Experimental results

Experiments find that Ca2ZnSi2O7 (hardystonite, P-421m, 24 atoms per cell) has a unit-cell volume of 307.2 Å³.

Experiment gives NH7PbC3O2Br2 (P21/c, 64 atoms per cell, 82 K, diffraction) a unit-cell volume of 810.7 Å³.

Experiment gives Eu3S4 (Th3P4 type, I-43d, 28 atoms per cell) a unit-cell volume of 622.2 Å³.

Experiment gives Pr3RuO7 (Cmcm, Z = 4, diffraction) a unit-cell volume of 610.2 Å³.

Experiments find that Sr2MnO4 (I4/mmm, Z = 2, diffraction) has a unit-cell volume of 179.2 Å³.

Experiment gives BiI3 (R-3, hexagonal axes, Z = 6, polycrystal) a unit-cell volume of 1012 Å³.

Experiment gives YbAl7Au3 (R-3c, hexagonal axes, Z = 6, diffraction) a unit-cell volume of 1178 Å³.

Experiment gives RbBaScSi3O9 (P21/c, 60 atoms per cell, diffraction) a unit-cell volume of 843 Å³.

Experiment gives Rb2Bi2Se3O9F2 (Cm, 36 atoms per cell, 293 K, diffraction) a unit-cell volume of 601.8 Å³.

Experiment gives Y5Sn3 (hexagonal, hP16, P63/mcm, 16 atoms per cell) a unit-cell volume of 448.6 Å³.

Experiments find that B6O (R-3m, hexagonal axes, Z = 6, diffraction) has a unit-cell volume of 309.5 Å³.

Experiments find that HgS (cinnabar, P3121, 6 atoms per cell) has a unit-cell volume of 140.9 Å³.

Experiments find that NpGa2 (P6/mmm, 3 atoms per cell) has a unit-cell volume of 64.05 Å³.

Experiment gives Yb2Mn2O7 (Fd-3m, 88 atoms per cell, powder) a unit-cell volume of 949.9 Å³.

Experiment gives Ce6P17Pd6 (I-43m, Z = 2, diffraction) a unit-cell volume of 1105 Å³.

Experiments find that Ga2LiRh (filled CaF2 type, Fm-3m, 16 atoms per cell) has a unit-cell volume of 216.8 Å³.

Experiments find that Bi2Se3O10 (C2/c, Z = 4, 173 K, diffraction) has a unit-cell volume of 875.1 Å³.

Experiment gives ZnCr2O4 (spinel, Fd-3m, 56 atoms per cell) a unit-cell volume of 575.9 Å³.

Experiment gives Ca(SiRh)2 (I4/mmm, Z = 2, 293 K, powder XRD) a unit-cell volume of 165.3 Å³.

Experiments find that RuIn3 (P42/mnm, 16 atoms per cell, diffraction) has a unit-cell volume of 355.4 Å³.

Experiment gives LaB5O9 (P21/c, Z = 4, diffraction) a unit-cell volume of 593.8 Å³.

Experiment gives TiPbO3 (I4/m, 40 atoms per cell, 293 K, diffraction) a unit-cell volume of 586 Å³.

Experiment gives TbO2 (fluorite, Fm-3m, Z = 4, 298 K) a unit-cell volume of 141.7 Å³.

Experiment gives NdAlGe (tetragonal LaPtSi type, I41md, Z = 4, 4.8 K, single crystal neutron diffraction) a unit-cell volume of 260.9 Å³.

Experiment gives Mn2Zr (MgZn2 type (C14), P63/mmc, Z = 4) a unit-cell volume of 182.1 Å³.

Experiment gives Er2Te4O11 (C2/c, 68 atoms per cell, diffraction) a unit-cell volume of 967.7 Å³.

Experiment gives LiF (Fm-3m, Z = 4) a unit-cell volume of 64.48 Å³.

Experiments find that K3TiO4F3 (Cmc21, Z = 4, diffraction) has a unit-cell volume of 673.7 Å³.

Experiment gives SrFe2As2 (ThCr2Si2 type, I4/mmm, Z = 2, single crystal, 250 K, single-crystal x-ray diffraction) a unit-cell volume of 190.1 Å³.

Experiments find that SmS (Fm-3m, 8 atoms per cell, diffraction) has a unit-cell volume of 185.2 Å³.

Experiment gives NdCoAsO (P4/nmm, 8 atoms per cell, polycrystal, X-ray diffraction) a unit-cell volume of 130.1 Å³.

Experiments find that CdGa2O4 (spinel, Fd-3m, Z = 8) has a unit-cell volume of 637.2 Å³.